Crystal  Space group  measured  Method  Entropy of lattice vibrations at 50 K [J/(mol K)]  Entropy of lattice vibrations at 100 K [J/(mol K)]  Entropy of lattice vibrations at 200 K [J/(mol K)]  Entropy of lattice vibrations at 298 K [J/(mol K)]  Entropy of lattice vibrations at 600 K [J/(mol K)]  Entropy of lattice vibrations at 1000 K [J/(mol K)]
Sc5Ge4  Pnma  -  r²SCAN  19.8  83.7  200.7  281.7  433.8  547.2
Ba2BiAlO6  Fm-3m  -  r²SCAN  14  59  155  231  389  512
Y2Ti2O7  C2/m  Y2Ti2O7 (Fd-3m): standard entropy 211 J/(mol K) (single crystal, 298.15 K, integrated heat capacity)  r²SCAN  15  56  144  219  383  515
CoGaAlO4  P41  -  r²SCAN+U  2.8  16.8  60.2  103.6  205.1  289.1
Zn2SiO4-IV  -  Zn2SiO4 (R-3): standard entropy 131.4 J/(mol K) (298.15 K, evaluated compilation)  r²SCAN  9.1  33.6  84.7  128.1  227.5  310.1
LiTl3F6  Fm-3m  -  r²SCAN  75  165  294  383  549  675
MgFe3Cr8O16  P-4m2  -  r²SCAN+U  14  76  249  426  834  1173
MgCo2(PO4)2  P21/c  -  r²SCAN+U  12  48  135  212  389  540
CuPtF6  P-1  -  r²SCAN  16.8  54.4  128.8  189.6  313.6  412.0
AgZn2WO6  P1  -  r²SCAN  24  71  159  231  382  504
ScRh3  Pm-3m  -  r²SCAN  10.0  41.2  95.2  132.0  199.6  250.0
Sr2CaAl2P4  C2/m  -  r²SCAN  21.6  76.5  180.0  256.5  405.0  517.5
Gd3AlCrS7  P1  -  r²SCAN  38  118  260  364  562  712
YB2C2  P4/mbm  -  r²SCAN  2.0  12.0  37.0  61.0  122.0  178.0
Na2Mg2FeH8  Pbam  -  r²SCAN  9  40  108  165  308  445
Mn2In2O7  Fd-3m  -  r²SCAN+U  12  47  126  199  362  494